First-principles data

DFT-r2SCAN predicts that CaRhAl₁₁ (C2/m, no. 12) has an unscreened Drude ħω_p of 5.72 eV, a lowest bare plasma energy over all polarisations of 4.49 eV, a lowest plasmon energy ħω_pl of 15.67 eV, a plasmonic quality factor −ε_1/ε_2 at 633 nm of 0.64, an opaque-surface solar absorptance α_sol of 24 % and a luminous transmittance of a 10 nm thick film of 13 %. DFT-r2SCAN predicts that Nb₃VMn₄ (P4/mmm, no. 123) has an unscreened Drude ħω_p of 4.06 eV, a lowest bare plasma energy over all polarisations of 3.12 eV, a lowest plasmon energy ħω_pl of 11.74 eV, an opaque-surface solar absorptance α_sol of 40 %, a luminous transmittance of a 10 nm thick film of 14 % and a bandwidth of hyperbolic dispersion of 0.00 eV. DFT-r2SCAN predicts that Y₃Ni₂Ge₃ (Cmcm, no. 63) has an unscreened Drude ħω_p of 2.68 eV, a lowest bare plasma energy over all polarisations of 2.14 eV, a lowest plasmon energy ħω_pl of 15.59 eV, an opaque-surface solar absorptance α_sol of 51 %, a luminous transmittance of a 10 nm thick film of 30 % and a bandwidth of hyperbolic dispersion of 0.00 eV. DFT-r2SCAN gives CaHfAsP (R3m, no. 160) an unscreened Drude ħω_p of 2.08 eV, a lowest bare plasma energy over all polarisations of 1.71 eV, a lowest plasmon energy ħω_pl of 17.25 eV, an opaque-surface solar absorptance α_sol of 58 %, a luminous transmittance of a 10 nm thick film of 36 % and a bandwidth of hyperbolic dispersion of 0.00 eV. DFT-r2SCAN predicts that ZrZn₅ (Cmmm, no. 65) has an unscreened Drude ħω_p of 5.48 eV, a lowest bare plasma energy over all polarisations of 5.13 eV, a lowest plasmon energy ħω_pl of 13.95 eV, an opaque-surface solar absorptance α_sol of 42 %, a luminous transmittance of a 10 nm thick film of 27 % and a bandwidth of hyperbolic dispersion of 0.00 eV. DFT-r2SCAN predicts that Ba5Ga5Ge (P-6m2) has an unscreened Drude ħω_p of 2.45 eV, a lowest bare plasma energy over all polarisations of 2.18 eV, a lowest plasmon energy ħω_pl of 9.88 eV, an opaque-surface solar absorptance α_sol of 50 %, a luminous transmittance of a 10 nm thick film of 25 % and a bandwidth of hyperbolic dispersion of 0.00 eV. DFT-r2SCAN predicts that Ba₂NiAsN (P4/mmm, no. 123) has an unscreened Drude ħω_p of 3.90 eV, a lowest bare plasma energy over all polarisations of 0.75 eV, a lowest plasmon energy ħω_pl of 9.33 eV, an interband transition threshold of 0.89 eV and an opaque-surface solar absorptance α_sol of 56 %. DFT-r2SCAN predicts that HfRhCuIn (F4̄3m, no. 216) has an unscreened Drude ħω_p of 4.38 eV, a lowest plasmon energy ħω_pl of 13.64 eV, an opaque-surface solar absorptance α_sol of 47 %, a luminous transmittance of a 10 nm thick film of 39 % and an average interband contribution to Im(ε) in the 800–2500 nm range of 24. r2SCAN+rVV10 predicts that calcium subnitride (Ca₂N) (P3̄m1, no. 164) has an unscreened Drude ħω_p of 2.87 eV, a lowest bare plasma energy over all polarisations of 0.93 eV, a lowest plasmon energy ħω_pl of 1.50 eV, an interband transition threshold of 2.02 eV, a width of the transparent window on the high-energy side of the plasmon of 0.53 eV and an opaque-surface solar absorptance α_sol of 66 %. As measured, Ca2N (R-3m) has a plasma energy of 2.78 eV (Drude-Lorentz fit to reflectivity). DFT-r2SCAN predicts that Ni5CuSb2 (I4/mmm) has an unscreened Drude ħω_p of 4.65 eV, a lowest bare plasma energy over all polarisations of 4.56 eV, a lowest plasmon energy ħω_pl of 16.58 eV, a plasmonic quality factor −ε_1/ε_2 at 633 nm of 0.40, an opaque-surface solar absorptance α_sol of 41 % and a luminous transmittance of a 10 nm thick film of 32 %. DFT-r2SCAN gives LiThPt2Ga2 (P-3m1) an unscreened Drude ħω_p of 4.64 eV, a lowest bare plasma energy over all polarisations of 3.89 eV, a lowest plasmon energy ħω_pl of 14.14 eV, a plasmonic quality factor −ε_1/ε_2 at 633 nm of 0.60, an opaque-surface solar absorptance α_sol of 37 % and a luminous transmittance of a 10 nm thick film of 38 %. DFT-r2SCAN predicts that MgNiPdZn (F-43m) has an unscreened Drude ħω_p of 6.52 eV, a lowest plasmon energy ħω_pl of 12.84 eV, a plasmonic quality factor −ε_1/ε_2 at 633 nm of 0.35, an opaque-surface solar absorptance α_sol of 33 %, a luminous transmittance of a 10 nm thick film of 29 % and an average interband contribution to Im(ε) in the 800–2500 nm range of 19.